DFT results

CaY$_2$SnO$_6$ (space group R3) (+3% isotropic strain within the (10-10) plane) was studied in B3PW91, where its computed smallest valence-to-conduction band gap at the same k-point equals 5.480 eV. Within PBEsol, MoSi$_5$Sn$_6$ (space group P3m1) (remark: doubtful: two programs disagree under PBEsol) is found to have a magnetization M of 0.17 Bohr magnetons per atom. Pd$_6$PtSi (space group R-3) was studied in r²SCAN, where its reflectivity (450 nm) equals 51 %, its reflectivity (550 nm) equals 59 %, its reflectivity (633 nm) equals 63 % and its reflectivity (650 nm) equals 63 %. MnFe$_2$ (space group Cmcm) ((100) biaxial strain, ε$_∥$ = +2.4%, ε$_⊥$ = 0) was studied in PET-OMat-S (machine-learned potential), where its lowest zone-center optical phonon frequency (negative if imaginary) equals 125.9 cm-1. YTiSi$_2$O$_7$ (space group C2) was studied in r2SCAN+U, where its band gap pressure coefficient equals -3.9 meV/GPa, its computed volume deformation potential of the band gap a$_V$ equals 0.60 eV, its computed derivative of the smallest direct gap with respect to ln V equals 0.68 eV, its logarithmic derivative of the magnetic moment with respect to volume equals 0.13 and its bulk modulus (K) equals 153 GPa. Au2SnS3 (space group Cmc21) was studied in HSE06, where its high-frequency dielectric constant equals 6.10, its optical refractive index equals 2.47, its linear birefringence equals 0.336, its normal-incidence reflectivity from ε$_∞$ equals 0.179 and its electronic dipole polarizability equals 22.5 Å³ per formula unit. Sr$_2$Mg$_2$ZnAg$_3$Si$_4$ (space group Cm) was studied in PET-MAD-S 1.6 (machine-learned potential), where its G$_H$ equals 31.08 GPa, its Hill-averaged Young's modulus equals 79.61 GPa, its frequency of the highest optical mode at Γ in the computed cell equals 295.0 cm-1, its mixing energy relative to SrMgAg$_2$Si$_2$ and SrMgZn$_2$Si$_2$ in the P-3m1 structure equals -2.688 meV/atom, its Voigt-Reuss-Hill Poisson ratio ν$_{VRH}$ equals 0.281 and its longitudinal acoustic velocity (polycrystalline average) equals 4.588 km/s. Within r²SCAN, Sr2ScUS6 (space group P21/c) is found to have an energy above hull (E$_{hull}$) of 0.0 meV/atom, an energy of cohesion of 5.21 eV/atom, a theoretical density of 4.39 g/cm^3 and a formation energy with SOC of -2.136 eV/atom. Within HSE06, holes trapped by the film itself in melt-quenched amorphous SiNO (atomic ratio Si:N:O = 36.4:18.2:45.5) (arithmetic mean over sites) (remark: this method failed its lab check in oxides; a learned potential made the glass; HSE06 spreads holes too much in silica; often metastable) is found to have a (+2/+1) defect level above the top of the valence band of -1.06 eV, a (+2/+1) defect level below the bottom of the conduction band of 6.43 eV, a (+2/0) defect level above the top of the valence band of -0.38 eV and a (+2/0) defect level below the bottom of the conduction band of 5.74 eV. Within spline MEAM (force field), BC8 Si (at a pressure of 3 GPa) is found to have a cell volume per atom of 17.0 Å^3/atom. As measured, Si (Ia-3) at ambient pressure has a volume of 18.26 Å³/atom (diffraction). ZrSe$_5$ (space group Cmcm) was studied in r2SCAN+SOC (remark: The undoped crystal's own electrons and holes change the coefficient by 10 μV/K or more up to 10¹⁸ per cm³ at 300 K, up to 10¹⁹ at 600 K and up to 10²⁰ at 900 K, and the second set's often at heavier doping and lower temperature too. Those values, of which some even have their sign reversed, hang on the gap, and on giving electrons and holes the same relaxation time. r2SCAN usually makes a gap too narrow. HSE06 gives these bands a gap of 0.19 eV), where its σ$_a$/τ (undoped, 300 K) equals 1.0 ×10¹⁸ per Ω m s, its σ$_a$/τ (undoped, 600 K) equals 8.5 ×10¹⁸ per Ω m s, its σ$_a$/τ (undoped, 900 K) equals 20 ×10¹⁸ per Ω m s, its intrinsic b-axis conductivity normalised by the relaxation time τ at 300 K equals 0.0050 ×10¹⁸ per Ω m s, its intrinsic b-axis conductivity normalised by the relaxation time τ at 600 K equals 0.040 ×10¹⁸ per Ω m s and its intrinsic b-axis conductivity normalised by the relaxation time τ at 900 K equals 0.091 ×10¹⁸ per Ω m s. Within r2SCAN+rVV10, SbN$_2$F$_5$ (space group Immm) (remark: without LO-TO splitting) is found to have a highest-frequency Γ mode without LO–TO splitting of 2414 cm-1. SrAg2GeSe2S2 (space group C2) was studied in r²SCAN, where its bulk/shear modulus ratio equals 2.71, its longitudinal sound velocity v$_L$ equals 3.49 km/s, its v$_t$ equals 1.74 km/s, its Debye velocity equals 1.95 km/s, its θ$_{Debye}$ equals 201 K and its κ$_L$,min equals 0.46 W/(m K). Within r²SCAN, NiPd2GaSi2 (space group Pnma) is found to have a theoretical density of 7.80 g/cm^3, an energy of cohesion of 4.67 eV/atom and a DOS at the Fermi level of 0.219 per eV per atom. Within r²SCAN, Ca$_2$AgBiS$_4$ (space group Fmm2) is found to have an Ag 4d orbital occupancy per atom of 9.9, a centre of gravity of the occupied Ag 4d states with respect to the top of the valence band of -3.18 eV, a Bi 6s orbital occupancy per atom of 1.9, a centre of gravity of the occupied Bi 6s states with respect to the top of the valence band of -10.69 eV, a Bi 6p orbital occupancy per atom of 2.2 and a S 3p orbital occupancy per atom of 5.1. the β-Al$_{0.25}$In$_{0.25}$Ga$_{1.5}$O$_3$–β-Al$_{1.5}$In$_{0.25}$Ga$_{0.25}$O$_3$ heterointerface (substrate: β-Ga$_2$O$_3$(001)) was studied in a dielectric-dependent hybrid+SOC (remark: this method failed a lab check: barrier for holes), where its valence band offset ΔE$_v$ (positive if lower in the second layer) equals 0.314 eV. ZrCr$_2$ (space group Cmcm) was studied in r²SCAN, where its site-resolved magnetic moment (Zr) equals -0.05 μ_B. BaIrO$_3$ (space group C2/c) was studied in r²SCAN, where its energy above hull (E$_{hull}$) equals 38 meV/atom, its energy of cohesion equals 5.32 eV/atom, its theoretical density equals 9.16 g/cm^3 and its formation energy with SOC equals -1.819 eV/atom. Experimentally, it has a density of 9.17 g/cm³ (6H, crystallographic density). Within r²SCAN, Al$_4$MnPd$_5$ (space group P4/mmm) (remark: not the ground state; doubtful) is found to have a near-Fermi-level density of states (DOS, window half-width ≈ 0.2 eV) of 0.357 states/eV per atom. IrCu$_5$Ga$_2$ (space group Pbam) was studied in r²SCAN, where its orbital-resolved DOS at E$_F$ for Ir 5d (eV⁻¹ per Ir atom) equals 0.57, its orbital-resolved DOS at E$_F$ for Cu 3d (eV⁻¹ per Cu atom) equals 0.12, its orbital-resolved DOS at E$_F$ for Ga 4s (eV⁻¹ per Ga atom) equals 0.043 and its orbital-resolved DOS at E$_F$ for Ga 4p (eV⁻¹ per Ga atom) equals 0.42. AgBiOSe (space group P4/nmm) (-3% biaxial strain in the (110) plane) was studied in r²SCAN, where its strain energy E$_s$ equals 17.31 meV/atom and its mean biaxial stress (tension positive) equals -5.082 GPa. Within r²SCAN, SrAgO2 (space group Cmmm) is found to have a cell volume per atom of 15.3 Å^3/atom. Within r2SCAN+U shifted to the HSE06 gap, CrV$_2$O$_7$ (space group Pa-3) is found to have a direct-transition absorption coefficient α(589 nm) of 44 per μm and a η$_{max}$ of an ideal 0.5 μm thick solar cell (direct transitions only) of 21.8 %. Within TASK, C$_7$H$_9$NO$_2$S (space group P1) is found to have a computed smallest valence-to-conduction band gap at the same k-point of 4.885 eV. amorphous Sr0.6Hf0.4O1.4 on Si was studied in r2SCAN with hybrid band edges (remark: a learned potential made the glass; this method failed its lab check), where its conduction-band offset ΔE$_c$ (insulator minus the semiconductor) equals 1.389 eV and its valence-band offset ΔE$_v$ (barrier for holes from the semiconductor into the insulator) equals 3.064 eV. CaNi2In2 (space group I4/mmm) was studied in HSEsol, where its near-Fermi-level density of states (DOS, window half-width ≈ 0.4 eV) equals 0.445 states/eV per atom. Within r²SCAN, copper dissolved at low concentration in ZrRh (space group Pnma) (remark: it replaces Rh) is found to have an enthalpy of solution at saturation of 0.13 eV and a misfit volume ΔV of -0.5 Å³ per solute atom. Ga3BN4 (space group Cm) was studied in HSE06 with spin-orbit coupling where it matters, at 300 K, where its electron density-of-states effective mass (HSE06) equals 0.30 m_0. Within r2SCAN and r2SCAN+rVV10, BiCuSe$_2$ (space group Pnma) is found to have a high-frequency dielectric constant of 15.8, an ionic dielectric constant ε$_{ion}$ of 13.5, an optical refractive index of 3.97, a linear birefringence of 0.277, a normal-incidence reflectivity from ε$_∞$ of 0.358 and an electronic dipole polarizability of 19.5 Å³ per formula unit. Within r2SCAN+rVV10, Sr$_2$Eu$_2$P$_2$O (space group I4/mmm) is found to have a cell volume per atom of 25.0 Å^3/atom. Within r²SCAN, wurtzite-stannite MgCu$_2$SiS$_4$ (+1.5% isotropic strain within the (001) plane) is found to have a lowest zone-center optical phonon frequency (negative if imaginary) of 61.01 cm-1, a mean electronic dielectric constant ε$_∞$ of 5.980 and a n$_{avg}$ (long-wavelength limit, mean over directions) of 2.445. Within PBEsol, A-type La$_2$O$_3$ (+5.4% [11-20]/[1-100] shear strain) is found to have a strain energy E$_s$ of 6.246 meV/atom and a τ of 2.322 GPa.